First-principles data

r2SCAN+rVV10 gives K4CeY3Se8 (R-3m) a number of 3p electrons per potassium atom in filled states of 6.0, a normalized first moment of the occupied K 3p projected density of states about the VBM of -14.53 eV, a number of 5d electrons per cerium atom in filled states of 1.8, a number of 4f electrons per cerium atom in filled states of 1.2, a normalized first moment of the occupied Ce 4f projected density of states about the VBM of -0.26 eV and a number of 4d electrons per yttrium atom in filled states of 1.7.
r2SCAN gives monoclinic BaTeO4 (P21/c) a max. phonon frequency of 780 cm-1, a highest LO phonon frequency at Γ of 780 cm-1, a mean phonon frequency of 349 cm-1, a TD derived from the average phonon frequency of 669 K, a width of the widest forbidden frequency range between phonon bands of 60 cm-1 and a ZPE of 64.9 meV atom⁻¹.
As measured, TeO2 (P41212) has a volume of 14.66 Å³/atom (diffraction). HSE06+D3 predicts that monoclinic TeO2 (P21/c) has an average volume per atom of 15 Å3/atom.
In the lab, Bi2O2(TeO3) (Aem2) shows a band gap of 3.21 eV. HSE06 predicts that monoclinic Bi2O2(TeO3) (C2) has a calculated smallest direct band-gap energy Eg,dir of 3.11 eV and a calculated Eg^SOC of 3.06 eV.
HSE06+SOC predicts that tetragonal BeCdSi2As4 (I-4) has an intrinsic Seebeck coefficient at 900 K of -173 μV K⁻¹.
PBEsol+SOC gives cubic Sr2AgAl (Fm-3m) a density of electronic states g(E) within roughly 0.2 eV on either side of the Fermi level of 0.818 states/eV per atom and an average vF of 4.231 10⁵ m/s.
r2SCAN+rVV10 with HSE06 band edges gives P_{S} in monoclinic InSiS3 (C2/m) (on the 4i (0.31, 0, 0.11) site) a transition level (3+/1+) above Ev of 0.15 eV, a transition level (3+/1+) below Ec of 2.14 eV, a donor level (1+/0) above Ev of 0.83 eV, a donor level (1+/0) below Ec of 1.46 eV, an acceptor level (0/1−) above Ev of 0.95 eV and an acceptor level (0/1−) below Ec of 1.33 eV.
r2SCAN+U gives monoclinic BiMnGeO5 (C2/c) an antiferromagnetic-to-paramagnetic transition temperature of 31 K, a magnetic transition temperature from mean-field theory (MFT) of 55 K, a Weiss temperature of 35 K, an energy span of the magnon dispersion of 13 meV, a maximum magnon velocity of 1.6 km s⁻¹ and a lowest spin-wave speed c_min of 0.74 km s⁻¹.